AgAuS$_4$ [P2/c] was studied in r²SCAN, where its E$_{form}$ equals -0.07 eV per atom. Within PBEsol, Zn4SeTe2S [Cm] is found to have an E$_{form}$ of -0.52 eV per atom. CrAm2SbO7 [Imma] was studied in r2SCAN+U, where its E$_{form}$ equals -2.68 eV per atom. Within PBEsol, NaSbSeTe [R3m] is found to have an E$_{form}$ of -0.54 eV per atom. Within MS1, ordered Mg$_{0.6}$Hg$_{0.4}$Se [I$\bar{4}$m2] (remark: doubtful: it includes the strain energy of another functional's geometry) is found to have an E$_{form}$ of -0.90 eV per atom. Within r²SCAN, dilithium metasilicate [Cmc2$_1$] is found to have an E$_{form}$ of -2.73 eV per atom. Experimentally, Li2SiO3 (Cmc21) has a formation enthalpy of -1653 kJ/mol (orthorhombic). Within r²SCAN, Rb2SiF6 [P63mc] is found to have an E$_{form}$ of -3.42 eV per atom. Measurements on Rb2SiF6 (Fm-3m) find a formation enthalpy of -2838 kJ/mol (single crystal, 298 K). Within r²SCAN, La$_2$RhGa$_8$ [P4/mmm] is found to have an E$_{form}$ of -0.55 eV per atom. Within r²SCAN, Ta3AlC2 [P63/mmc] is found to have an E$_{form}$ of -0.65 eV per atom. Pd4GaSn [Pnma] was studied in r²SCAN, where its E$_{form}$ equals -0.57 eV per atom. RbIBr [C2/m] was studied in r2SCAN+D3(BJ) (remark: doubtful: it includes the strain energy of another functional's geometry), where its E$_{form}$ equals -1.55 eV per atom. Y$_3$Mg$_4$Au$_4$ [Immm] was studied in r²SCAN, where its E$_{form}$ equals -0.69 eV per atom. Zn3Mo2O9 [P21/m] was studied in r2SCAN+U, where its E$_{form}$ equals -1.86 eV per atom. Sr$_2$Au$_4$GaAl$_3$ [P$\bar{4}$m2] was studied in r²SCAN, where its E$_{form}$ equals -0.68 eV per atom. Mo2Mn3Fe [P63/mmc] was studied in r²SCAN, where its E$_{form}$ equals 0.14 eV per atom. Within PBE+D3, NbMn$_2$ [P6$_3$/mmc] is found to have an E$_{form}$ of -0.19 eV per atom. Measurements on it find a formation enthalpy of -45.2 kJ/mol, or -0.156 eV per atom (at 298 K, by drop calorimetry).